formula & space group & system & method & volume per atom [Å³ per atom] & observed \\
\hline
CZTS (Cu$_2$ZnSnS$_4$) & P$\bar{4}$2c, No. 112 & - & DFT (r2SCAN) & 19.8 & Cu2ZnSnS4 (I-4): volume = 20.02 Å³/atom (293 K, diffraction) \\
Pd-Au-Cu-Sn compound Pd$_4$AuCuSn$_2$ & Pmmm, No. 47 & -4.5% biaxial strain in the (001) plane & PET-OMat-S (machine-learned potential) & 16.1 & - \\
niobium tungsten boride (NbW$_2$B$_6$) & R$\bar{3}$m, No. 166 & - & DFT (r2SCAN) & 8.9 & - \\
Sr-Zn-In compound Sr$_4$ZnIn & P4/mmm, No. 123 & -1.2% uniaxial strain along [001] & DFT-PBEsol & 36.7 & - \\
Ca2Au4Ga3Ge & P-4m2 & - & DFT (r2SCAN) & 20.4 & - \\
zirconium niobium aluminum carbide (Zr$_3$NbAl$_2$C$_2$) & P3m1, No. 156 & - & DFT (r2SCAN) & 16.6 & - \\
GePbTe$_4$ & I422, No. 97 & +1% biaxial strain in the (001) plane & DFT-PBEsol & 29.9 & - \\
CMg$_2$NTi$_4$ & P$\bar{3}$m1, No. 164 & -2% uniaxial strain along [0001] & PET-OMAD-S (machine-learned potential) & 14.4 & - \\
Fe-Ni-Cu compound FeNiCu$_2$ & Pmm2, No. 25 & - & DFT (r2SCAN) & 11.4 & - \\
Cu$_2$KSbSe$_4$ & I$\bar{4}$2m, No. 121 & - & DFT (r2SCAN) & 26.4 & - \\
C$_6$H$_{10}$N$_2$O$_4$ & Ibam, No. 72 & - & r²SCAN+D3(BJ) & 7.8 & volume = 8.17 Å³/atom (293 K, diffraction) \\
Cu-Zn-Al compound Cu$_4$ZnAl & C2/m, No. 12 & - & PET-OMAD-S (machine-learned potential) & 12.1 & - \\
AuBS$_2$ & C2/c, No. 15 & - & r²SCAN+rVV10 & 20.7 & - \\
pyrochlore Lu$_2$O$_7$Pt$_2$ & - & -1.2% biaxial strain in the (111) plane & DFT (r2SCAN) & 11.6 & - \\
calcium gold phosphide (Ca$_2$Au$_3$P) & R$\bar{3}$m, No. 166 & - & PET-OMat-S (machine-learned potential) & 20.7 & - \\
tin antimonide (Sn$_5$Sb) & P6/mmm, No. 191 & - & DFT (r2SCAN) & 27.9 & - \\
Fe3Ni7 & C2/m & - & DFT (r2SCAN) & 10.9 & - \\
Pu$_{2}$NaCs$_{3}$Cl$_{9}$ & P$\bar{3}$m1 & - & r²SCAN+rVV10 & 32.5 & - \\
Gd2PIBr & P3m1 & - & r²SCAN+rVV10 & 29.5 & - \\
La-Ti-In compound LaTi$_2$In$_3$ & P4/mmm, No. 123 & - & DFT-PBEsol & 22.1 & - \\
Cr-Ru compound CrRu$_2$ & Cmcm, No. 63 & - & DFT (r2SCAN) & 13.3 & - \\
sodium hexafluoroaluminate (Na$_3$AlF$_6$) & I4/mmm, No. 139 & at 15 GPa & TPSS & 11.8 & Na3AlF6 (P21/c) at ambient pressure: volume = 11.75 Å³/atom (diffraction) \\
TlCuScBr6 & C2 & - & r²SCAN+rVV10 & 30.8 & - \\
aluminum vanadium chloride (Al$_2$VCl$_8$) & C2/c, No. 15 & - & r²SCAN+U+rVV10 & 25.1 & - \\